DFT (r2SCAN) gives orthorhombic La$_{3}$YS$_{4}$ [Cmmm, No. 65] a colour parameter L* of 69, a CIELAB red-green coordinate a* of 19, a b* (CIELAB color) of 20 and a C*$_{ab}$ of 28.
r²SCANh, of the electrons alone, at long wavelengths gives Ga4Al2P4S3 [Cmc21] a birefringence of 0.145 and an index of refraction of 2.565.
DFT (r2SCAN) predicts that monoclinic CaMg$_{14}$Co [Pm, No. 6] has a Ca magnetic moment of -0.04 μ_B and a Co magnetic moment of 1.89 μ_B.
DFT (r2SCAN) predicts that orthorhombic Y$_{4}$C$_{2}$Te [Cmcm, No. 63] has a fractional change in magnetic moment per fractional change in volume of 0.23 and a bulk modulus of 89.1 GPa.
r²SCAN+rVV10 gives monoclinic NaTlCd$_{2}$Cl$_{6}$ [C2/c, No. 15] a mean net atomic charge of Na from Bader analysis of 0.89 e, a mean net atomic charge of Tl from Bader analysis of 0.76 e, a mean net atomic charge of Cd from Bader analysis of 1.20 e and a mean net atomic charge of Cl from Bader analysis of -0.68 e.
In the lab, C6H6BrN (P21/m) at ambient pressure shows a volume of 11.43 Å³/atom (120 K, diffraction). HSE06+D3(BJ) gives C6H6BrN [P21/m] (at 1.5 GPa) a V/N of 10.0 Å3/atom.
r²SCAN+U gives tetragonal Ba$_{2}$SrCu$_{3}$O$_{6}$ [P4/mmm, No. 123] a shortest Cu–O bond length of 1.77 angstrom, a shortest Sr–O bond length of 2.59 angstrom and a shortest Ba–O bond length of 2.77 angstrom.
DFT (r2SCAN) predicts that PdCu5Al2 [Pbam] has a plasma energy ħω_p of 6.92 eV, a root mean square (RMS) electron velocity on the Fermi surface of 8.33 ×10⁵ m/s, a ρλ of 9.00 ×10⁻¹⁶ Ω m², a min. plasma freq. of 6.58 eV, a largest principal plasma frequency of 7.18 eV and a ρλ product along the best axis of 8.58 ×10⁻¹⁶ Ω m².
DFT (r2SCAN) predicts that orthorhombic Gd$_{2}$GeB$_{2}$O$_{8}$ [Pbcn, No. 60] has a 1D u$_{rms}$(Gd) at 298 K of 0.067 angstrom, a 1D u$_{rms}$(Ge) at 298 K of 0.063 angstrom, a 1D u$_{rms}$(B) at 298 K of 0.065 angstrom and a 1D u$_{rms}$(O) at 298 K of 0.077 angstrom.
DFT (r2SCAN) predicts that orthorhombic YNiAl$_{2}$ [Cmcm, No. 63] has a frequency of the highest phonon mode of 376 cm-1, a ⟨ω$_{ph}$⟩ of 215 cm-1, a first-moment Debye temperature of 413 K, a largest gap in the phonon spectrum of 24 cm-1, a ZPE of 40.1 meV atom⁻¹ and a specific heat at constant volume at 298 K of 0.448 J/g·K.
r²SCAN+rVV10 predicts that a ZnSe(100) [F$\bar{4}$3m]/Ca$_{3}$WO$_{6}$(001) [P2$_{1}$/c] stack, fit 3 has an ideal work of separation of 1.32 J m⁻², a shortest interatomic distance across the interface of 1.88 angstrom and an interfacial dipole energy of 1.88 eV.
r²SCAN+U gives Tb2NiMnO6 [P21/c] (at 300 K) a median MFP of heat-carrying phonons of 70 nm, a thermal-conductivity-weighted median phonon group velocity of 3.1 km/s and a median phonon lifetime (heat-carrying modes) of 19 ps.